[HSE06] Sc2Mo3O12 (scandium molybdate) (No. 60), (100) facet, O-terminated, with O and MoO beneath, from the bulk band edges: surface ionization energy = 9.3 eV
[r²SCAN] BaZn5 (No. 63), neutral Zn vacancy, at (0.19, 0.77, 0.25), Wyckoff 8g, in the Zn-rich regime: unrelaxed formation energy = 1.16 eV
[HISS] Ca4ZnSn2 (No. 166): theoretical gap between filled and empty levels = 0.000 eV
[r2SCAN+rVV10] C10H18N2O8Zn (No. 14): electron density of states mass = 26 m_e, effective density of conduction states at 300 K = 3.4e+21 per cm³, distance to the next conduction band = 0.00 eV, hole mass = 2.5 m_e, hole density of states mass = 4.2 m_e, effective density of valence states at 300 K = 2.2e+20 per cm³
[EAM (force field)] Ni3CoPt4 (No. 12): lowest optical phonon at the zone centre (negative if imaginary) = 71.22 cm⁻¹
[r²SCAN] Sc2RuCu2 (No. 139): permittivity at 633 nm (ε1) = 3.5, permittivity at 633 nm (ε2) = 18
[r2SCAN+rVV10] Mg(NH3)2Br2 (Pnma): density = 2.64 g/cm³
[r²SCAN] K3Rh2IrO6 (No. 12): energy above hull = 17 meV/atom, cohesive energy = 4.36 eV/atom, density = 6.67 g/cm³, formation energy with spin-orbit coupling = -1.234 eV/atom
[r2SCAN+U shifted to the HSE06 gap] La2MgNiO6 (No. 12): refractive index at long wavelengths = 2.35, electronic permittivity = 5.54, refractive index at 589 nm = 2.51, birefringence at long wavelengths = 0.032, birefringence at 589 nm = 0.040, Abbe number = 10
[r²SCAN] CdIn2F8 (No. 12): distance to the next valence band = 0.25 eV
[isotropic Eliashberg theory in r2SCAN] Ho5BeS4 (No. 87): superconducting temperature by isotropic Eliashberg theory in r2SCAN = 0.0 K
[r2SCAN+rVV10] C10H20Cl2CuN4O10 (No. 2): elastic constant (C11) = 29.6 GPa, elastic constant (C12) = 14.8 GPa, elastic constant (C13) = 13.4 GPa, elastic constant (C22) = 55.4 GPa, elastic constant (C23) = 17.7 GPa, elastic constant (C33) = 30.8 GPa
[r²SCAN] SrLa5Ag6 (No. 65): reflectance (450 nm) = 43 %, reflectance (550 nm) = 57 %, reflectance (633 nm) = 48 %, reflectance (650 nm) = 48 %
[PET-MAD-S 1.6 (machine-learned potential)] Al4NP2As (No. 115): volume = 18 Å³/atom
[r²SCAN] BaPtCd2 (Cmcm): elastic constant (C11) = 86.1 GPa, elastic constant (C12) = 28.0 GPa, elastic constant (C13) = 54.7 GPa, elastic constant (C22) = 56.1 GPa, elastic constant (C23) = 22.2 GPa, elastic constant (C33) = 71.8 GPa
[HSE06] Bi2Te2O5(TeO3)2 (P21/c), O vacancy, site 4e at 0.06 0.65 0.34: transition level above valence band (+2/0) = 2.20 eV, transition level below conduction band (+2/0) = 1.87 eV, transition level above valence band (0/-2) = 2.52 eV, transition level below conduction band (0/-2) = 1.54 eV
[r2SCAN+rVV10] Ba2GeTe5 (No. 8): mean electron mass = 0.34 m_e
[r²SCAN] La2Pd4Sn3Bi (No. 115): width of hyperbolic range = 0.00 eV, mean interband ε2 from 800 to 2500 nm = 31
[r²SCAN] La2YGa4 (Immm): site moments (La) = 0.16 μB
[r²SCAN] CrSnO2 (No. 194), moments aligned ↑↑↓↓: largest spin moment on one atom = 2.756 μB, energy relative to the parallel start = 1.347 meV per Cr atom
[r2SCAN+D3(BJ)] TaSe2 (tantalum diselenide) (No. 166): volume = 22 Å³/atom; vs experiment: TaSe2 (P63/mmc): volume 21.58 Å³/atom (diffraction)
[r2SCAN+U] Ca3Ge3Mo2O12 (Ia-3d): quadrupole coupling size (Ge) = 19.8 MHz, highest NQR line (Ge) = 3.30 MHz, field gradient Vzz (Mo) = 1.01 ×10²¹ V/m², field gradient's asymmetry (Mo) = 0.00, quadrupole coupling size (Mo) = 0.538 MHz, highest NQR line (Mo) = 0.161 MHz
[r2SCAN+rVV10] Pb2CdBr6 (No. 147): distance to the next valence band = 0.11 eV
[r²SCAN] Ta2Al (I41/amd): energy of formation = -0.2 eV/atom; vs experiment: Ta2Al (P42/mnm): formation enthalpy -34.2 kJ/mol (298 K, Knudsen effusion mass spectrometry)
[r²SCAN] V6ZnGa (Amm2) (remark: metallic, and in good metals electrons carry most of the heat): bulk over shear modulus = 2.40, longitudinal sound speed = 5.90 km/s, transverse sound speed = 3.05 km/s, mean sound speed = 3.42 km/s, Debye temperature = 427 K, minimum lattice thermal conductivity = 1.2 W/(m K)
[HSE06+SOC] LaBiO3 (No. 62), hole transport: Seebeck coefficient at 900 K (doping 1e+18 per cm³) = 668 μV/K, Seebeck coefficient at 900 K (doping 1e+19 per cm³) = 470 μV/K, Seebeck coefficient at 900 K (doping 1e+20 per cm³) = 276 μV/K, Seebeck coefficient at 900 K (doping 1e+21 per cm³) = 108 μV/K
[r²SCAN] Ti3ZnGa3Ge2 (No. 189): volume = 16 Å³/atom
[r2SCAN+SOC] Rh2MnSb (No. 139): spin magnetisation = 0.85 T
[HSE06] Mn3(PO4)2 (P21/c): theoretical band gap = 4.7 eV
[r²SCAN] fluorite-type terbium dihydride: states at the Fermi level = 0.22 per eV per atom
[HSE06] AgSbSe2F6 (No. 15): theoretical band gap = 2.8 eV
[r2SCAN+rVV10] La5YAs6 (No. 12): volume = 29 Å³/atom